Ti₂B₂O₇ [C2/c] / DFT (r2SCAN) / volume per atom 9 Å³ per atom
lead molybdenum fluoride PbMoF₆ [I4/m] / DFT (PBEsol) / volume per atom 20 Å³ per atom
lithium copper oxide Li₅CuO₄ [C2/m] / PBEsol+U / volume per atom 10 Å³ per atom
Ra(OH)At·4H₂O [P-1] / r2SCAN+rVV10 / volume per atom 13 Å³ per atom
intermetallic Ba₆PdPt [P-31c] / DFT (r2SCAN) / volume per atom 50 Å³ per atom
intermetallic Y₂Ru₃Pt [R-3m] / DFT (r2SCAN) / volume per atom 18 Å³ per atom
yttrium arsenide Y₄As₃ [R-3m], under 4 GPa / SevenNet-0 (machine-learned potential) / volume per atom 25 Å³ per atom
yttrium nickel silicide Y₂Ni₂Si [C2/c] / DFT (r2SCAN) / volume per atom 18 Å³ per atom
magnesium scandium selenide Mg₄ScSe₅ [I4/mmm] / DFT (r2SCAN) / volume per atom 21 Å³ per atom
Tl4PbTe3 [I4/mcm] / optB86b-vdW / volume per atom 32 Å³ per atom; vs observed: volume = 31.96 Å³/atom (diffraction)
AgCu8 [I4/mmm] / hybrid DFT (HSE06) / volume per atom 13 Å³ per atom
yttrium lutetium tungsten oxide Y₃Lu₃WO₁₂ [R3] / DFT (r2SCAN) / volume per atom 13 Å³ per atom
tetragonal scheelite BVO, (110) in-plane biaxial strain of -1.5% / DFT (r2SCAN) / volume per atom 12 Å³ per atom; vs observed: unstrained BiVO4 (Pbcn): volume = 13.44 Å³/atom (diffraction)
intermetallic DyYbMg₆ [P4/mmm] / DFT (r2SCAN) / volume per atom 25 Å³ per atom
intermetallic Zr₄PtIn₂Ga [P4/mmm] / DFT (PBEsol) / volume per atom 20 Å³ per atom
copper indium antimonide CuInSb [I4mm] / hybrid DFT (HSE06) / volume per atom 22 Å³ per atom
intermetallic Sc₂ZrPt₃ [Immm] / DFT (r2SCAN) / volume per atom 19 Å³ per atom
InTe [C2/m] / r2SCAN+rVV10 / volume per atom 32 Å³ per atom; vs observed: InTe (Fm-3m): volume = 29.22 Å³/atom (diffraction)
C₁₄H₉ClN₂O₂ [P2₁] / r2SCAN+rVV10 / volume per atom 10 Å³ per atom
Cu₃Ga₇Al₄(NH₃)₄Se₁₈ [C2] / rev-vdW-DF2 / volume per atom 18 Å³ per atom
zirconium nitride Zr₂N [Pmmn] / DFT (r2SCAN) / volume per atom 16 Å³ per atom
Mg₄ZnS₄Se [P1] / DFT (r2SCAN) / volume per atom 23 Å³ per atom
zirconium copper telluride Zr₆CuTe₂ [P-62m] / DFT (r2SCAN) / volume per atom 22 Å³ per atom
thallium promethium yttrium selenide Tl₃Pm₂YSe₆ [C2/m] / r2SCAN+rVV10 / volume per atom 29 Å³ per atom
LaMn2Ge2 [I4/mmm] / DFT (r2SCAN) / volume per atom 20 Å³ per atom
intermetallic BaIn₂GaSn [Imm2] / DFT (r2SCAN) / volume per atom 29 Å³ per atom
sulfur [I4/mmm], under 3 GPa / optPBE-vdW / volume per atom 21 Å³ per atom; vs observed: S (Fddd) at ambient pressure: volume = 25.52 Å³/atom (diffraction)
lanthanum copper oxide La₂₀Cu₉O₄₀ [P-1] / DFT (r2SCAN) / volume per atom 14 Å³ per atom
lithium thallium sulfide LiTlS [P4/nmm] / vdW-DF2 / volume per atom 25 Å³ per atom
cesium beryllium arsenide CsBe₄As₃ [P4/mmm], +1.5% strain applied along the [001] axis / DFT (r2SCAN) / volume per atom 19 Å³ per atom
MgSiSe₃ [R-3] / hybrid DFT (HSE06) / volume per atom 21 Å³ per atom
barium calcium tin oxide BaCaSn₂O₆ [Imm2] / DFT (r2SCAN) / volume per atom 13 Å³ per atom